## Cu2SnS3 (Cc)
r2SCAN results
remark: may be too low, without LO-TO splitting
highest phonon frequency: 360 cm-1

## alpha-cristobalite GeO2 (P41212)
HSE06 results
calculated least direct gap: 5.45 eV
calculated band gap with spin-orbit coupling: 5.45 eV
lab value: GeO2 (amorphous): optical gap = 5.63 eV; GeO2 (rutile, P42/mnm): band gap = 4.68 eV (10 K, optical absorption)

## CrTi2VN4 (I-4m2)
r2SCAN results
density: 5.72 g/cm³
energy above competing phases: 38 meV/atom
cohesive energy: 6.07 eV/atom
states at Fermi level: 0.33 per eV per atom

## Zr3NiPdAuZn3 (P-6)
r2SCAN results
mean Bader charge (Zr): 1.61 e
mean Bader charge (Ni): -1.41 e
mean Bader charge (Pd): -1.55 e
mean Bader charge (Au): -1.31 e
mean Bader charge (Zn): -0.19 e

## VZnHgGa (Pmmm)
vdW-DF3-opt1 results
density of states within about 0.4 eV of the Fermi level: 0.641 states/eV per atom

## ZnInPS (R3m), vanadium at the Zn position
r²SCAN with HSE06 band edges results
unpaired electrons (charge +1): 2
unpaired electrons (charge 0): 3

## KCoTe2 (R3m)
mBEEF results
electron effective mass: 0.38 m_e

## CaAuAl4Ge2 (R-3m), (0001) surface, outermost layer half a layer of Ca, subsurface Ge
r2SCAN results
work function: 2.19 eV